DFT results

r2SCAN gives Ti2CrIr2AgAl2 in P-4m2, tetragonal a net moment of 0.19 μB/atom.
r2SCAN+rVV10 predicts that Cu3TaTe2Se2 in F-43m has a net moment of 0.00 μB/atom.
r2SCAN predicts that Zr3TiIn4Si6Te2 in Amm2, orthorhombic has a net moment of 0.00 μB/atom.
r2SCAN predicts that YSc2S in R3m, rhombohedral has a net moment of 0.26 μB/atom.
LDA predicts that CrSb2 in Pnn2, orthorhombic (-1% [100] uniaxial strain) has a net moment of 0.00 μB/atom. Measurements on unstrained CrSb2 (I4/mcm) find a saturation moment per atom of 0.4 μB (saturation moment).
r2SCAN gives K2Mo3ReO12 in Fmmm a net moment of 0.00 μB/atom.
r2SCAN+rVV10 predicts that Cs2AgGdCl6 in Fm-3m has a net moment of 0.70 μB/atom.
r2SCAN predicts that BaBeSiO2F4 in P21/m has a net moment of 0.00 μB/atom.
r2SCAN predicts that AgNpSe2 in P2_1/c, monoclinic has a net moment of 1.00 μB/atom.
r2SCAN+U gives MgGaVO4 in P4122 a net moment of 0.00 μB/atom.
r2SCAN+rVV10 gives La16Pd15SnSb32 in I-42m a net moment of 0.00 μB/atom.
PBEsol predicts that RbPrS2 in R-3m (+1.5% biaxial strain in the (0001) plane) has a net moment of 0.50 μB/atom.